Experiment gives V (Im-3m) a longitudinal speed of sound of 6 km/s (polycrystal, 293 K) and a transverse speed of sound of 2.78 km/s (polycrystal, 293 K). Experiment gives V (bcc, Im-3m) a Debye temperature of 382 K (calorimetric, purity above 99.99%, low-temperature specific heat). Calculations on V (Pm-3n) with DFT (r2SCAN) (remark: metallic, and in good metals electrons carry most of the heat) yield a ratio of bulk modulus to shear modulus of 4.76, a compressional wave velocity of 6.24 km/s, a sound velocity v_T (shear mode) of 2.53 km/s, an average elastic wave velocity v_m of 2.86 km/s, a T_Debye of 358 K and a κ_ph,min of 1.1 W/m-K.

With DFT (r2SCAN), we obtain for LaFeRuSi2 (I-4m2) (remark: metallic, and in good metals electrons carry most of the heat) a ratio of bulk modulus to shear modulus of 1.86, a compressional wave velocity of 5.47 km/s, a sound velocity v_T (shear mode) of 3.06 km/s, an average elastic wave velocity v_m of 3.41 km/s, a T_Debye of 392 K and a κ_ph,min of 0.96 W/m-K.

With DFT (r2SCAN), we obtain for Y6SnSe2S3 (C2/m) (remark: metallic, and in good metals electrons carry most of the heat) a ratio of bulk modulus to shear modulus of 1.70, a compressional wave velocity of 5.25 km/s, a sound velocity v_T (shear mode) of 3.02 km/s, an average elastic wave velocity v_m of 3.35 km/s, a T_Debye of 348 K and a κ_ph,min of 0.76 W/m-K.

Calculations on In2Te5 (I4/m) with r²SCAN+rVV10 yield a ratio of bulk modulus to shear modulus of 1.31, a compressional wave velocity of 2.71 km/s, a sound velocity v_T (shear mode) of 1.67 km/s, an average elastic wave velocity v_m of 1.84 km/s, a T_Debye of 168 K and a κ_ph,min of 0.32 W/m-K.

Calculations on Pd9InAl2 (P4/mmm) with DFT (r2SCAN) (remark: metallic, and in good metals electrons carry most of the heat) yield a ratio of bulk modulus to shear modulus of 3.73, a compressional wave velocity of 4.76 km/s, a sound velocity v_T (shear mode) of 2.12 km/s, an average elastic wave velocity v_m of 2.39 km/s, a T_Debye of 289 K and a κ_ph,min of 0.82 W/m-K.

With DFT (r2SCAN), we obtain for SnTaSe2 (P63/mmc) (remark: metallic, and in good metals electrons carry most of the heat) a ratio of bulk modulus to shear modulus of 2.36, a compressional wave velocity of 3.61 km/s, a sound velocity v_T (shear mode) of 1.88 km/s, an average elastic wave velocity v_m of 2.10 km/s, a T_Debye of 218 K and a κ_ph,min of 0.50 W/m-K.

Experiment gives SrMoO3 (Pm-3m) a Debye temperature of 510 K (polycrystal, 89% dense, from elastic constants, ultrasonic pulse-echo sound speeds). Calculations on SrMoO3 (P21/m) with r²SCAN+U yield a ratio of bulk modulus to shear modulus of 2.33, a compressional wave velocity of 6.81 km/s, a sound velocity v_T (shear mode) of 3.56 km/s, an average elastic wave velocity v_m of 3.98 km/s, a T_Debye of 506 K and a κ_ph,min of 1.4 W/m-K.

With DFT (r2SCAN), we obtain for CaLaAgSn (F-43m) (remark: metallic, and in good metals electrons carry most of the heat) a ratio of bulk modulus to shear modulus of 1.97, a compressional wave velocity of 3.78 km/s, a sound velocity v_T (shear mode) of 2.08 km/s, an average elastic wave velocity v_m of 2.32 km/s, a T_Debye of 227 K and a κ_ph,min of 0.48 W/m-K.